C3H9ClSi (P2_1/m), at 1 GPa by r²SCAN+D3(BJ) → CBM effective mass 0.55 m0
Ca1 Ga1 Pt1 (P-62m) by r2SCAN → shear modulus 25.7 GPa, E 70.2 GPa, Poisson's ratio (μ) 0.37, calculated density 8.57 g/cc, bulk modulus 88.1 GPa, universal elastic anisotropy (AU) 2.0
Ag2 Al2 Se1 Te3 (C2) by r²SCAN and r²SCAN+rVV10 → max. EO coefficient rij 4.32 pm/V, maximum electro-optic figure of merit n³r 85.1 pm/V, maximum electro-optic figure of merit n³r/ε (ε along the field) 9.12 pm/V
Ag1 Ba1 S3 Sc1 (P2_1/m), negative charge carriers (e⁻) by HSE06 + SOC → S (900 K, doping 1e+18 cm⁻³) -586 μV K⁻¹, S (900 K, doping 1e+19 cm⁻³) -389 μV K⁻¹, S (900 K, doping 1e+20 cm⁻³) -197 μV K⁻¹, S (900 K, doping 1e+21 cm⁻³) -56 μV K⁻¹
Al2 Ba1 Se4 (Cccm), (011) surface, terminated by 2 Se, with BaAl2 beneath by r²SCAN+rVV10 → Δz of surface Se (positive away from the slab center) 0.05 Å
Ge2 K3 O8 Pa1 (P-3m1) by HSE06 → calculated minimum direct energy gap 4.24 eV, calculated band gap with SOC 4.15 eV, calculated spin-orbit-corrected direct band-gap energy 4.16 eV
B5 Be6 Ca3 F1 O16 (P6_3/m) by r2SCAN → volume 9 Å³/atom; vs expt.: volume 8.70 Å³/atom (153 K, diffraction)
K1 O6 Ru1 Sr1 Ti1 (Pmmm) by r2SCAN → ΔHf -2.4 eV atom⁻¹
Bi1 Pd6 Se2 (I4mm) by r2SCAN → interband ε2 at 0.5 eV 62, interband ε2 at 0.75 eV 42, interband ε2 at 1 eV 36, interband ε2 at 1.25 eV 29, interband ε2 at 1.5 eV 27, interband ε2 at 2 eV 20
Ni8IrPt2 (P-1) by r2SCAN → saturation magnetisation μ_0M_s 0.71 T, P(EF) -66 %
PbZnSSe (R-3m) by PET-MAD-S 1.6 (machine-learned potential) → ΔHf -0.6 eV atom⁻¹
As4 Ba3 In2 (Pnnm) by r²SCAN+rVV10 shifted to the HSE06 gap → calculated excess of the optical onset over the energy gap 0.27 eV, direct absorption onset at α = 10 μm⁻¹ 2.02 eV, α_dir(589 nm) 11 per μm, η_max of an ideal 0.5 μm thick solar cell (direct transitions only) 20.9 %
B6 Mn23 (Fm-3m), double counting: fixed, bands: r2scan, kelvin: 600 by r²SCAN+DMFT at 600 K with a fixed double counting → magnetic-ion character at the poorer band edge in DMFT, set to 0 if gapless or if a wide band determines the gap 0.00 %
Al4 As1 N3 (Cm) by r²SCAN+SOC → volume 13 Å³/atom
F2 Ni1 S6 (C2/m), T/K = 300 by r²SCAN+rVV10 → a-axis κph within one 100 nm crystallite 2.5 W m⁻¹ K⁻¹, single-grain lattice thermal conductivity κl (b axis, 100 nm grain) 0.72 W m⁻¹ K⁻¹, lattice thermal conductivity along the c axis within a single 100 nm grain 0.51 W m⁻¹ K⁻¹
Co1 Ge1 Mn1 Zr1 (F-43m) by WC (remark: doubtful: the gap is so narrow that the bands may be crossed or inverted) → calculated energy band gap 0.0 eV
alpha-quartz-type GaAsO4 by rVV10 → incompressibility 38 GPa
Ga1 In1 Se3 (Cc), neutral Se monovacancy (next to 1 Ga and 1 In), 30-atom supercell by RS-DDH → calculated largest eigenvalue gap in the neighborhood of the Fermi level 2.229 eV, calculated E_LUMO − E_HOMO 2.229 eV
Nb3 O10 Sr4 (I4/mmm) by r²SCAN+rVV10 → volume 14 Å³/atom
tungsten disulfide/palladium diselenide heterobilayer by HSE06 with r²SCAN's spin-orbit shift → calculated band gap Eg of PdSe2 2.25 eV, calculated band gap Eg of WS2 2.04 eV
NaCu3Zn2Sn2Se8 (P-4), (102) surface, against: TiO2 by r²SCAN+rVV10 (remark: from the mean of two faces 0.3 eV apart; a learned potential puts a cut that couldn't be used 0.07 J/m² lower) → surface ionization energy (IE) calculated with a semilocal XC functional 5.14 eV, surface semilocal EA 4.80 eV
Au1 Cr1 Cu1 Mn1 (I-4m2) by r2SCAN → λ_dip (reflectance) 550 nm, reflectivity at the dip wavelength 50 %
Cd2 Cl1 P3 (C2/c), negative charge carriers (e⁻) by r²SCAN + SOC → S (900 K, doping 1e+18 cm⁻³) -580 μV K⁻¹, S (900 K, doping 1e+19 cm⁻³) -383 μV K⁻¹, S (900 K, doping 1e+20 cm⁻³) -196 μV K⁻¹, S (900 K, doping 1e+21 cm⁻³) -56 μV K⁻¹
Ag1 In2 Li1 Se4 (I-4) by LDA → directionally averaged hole effective mass (harmonic mean) 0.340 m0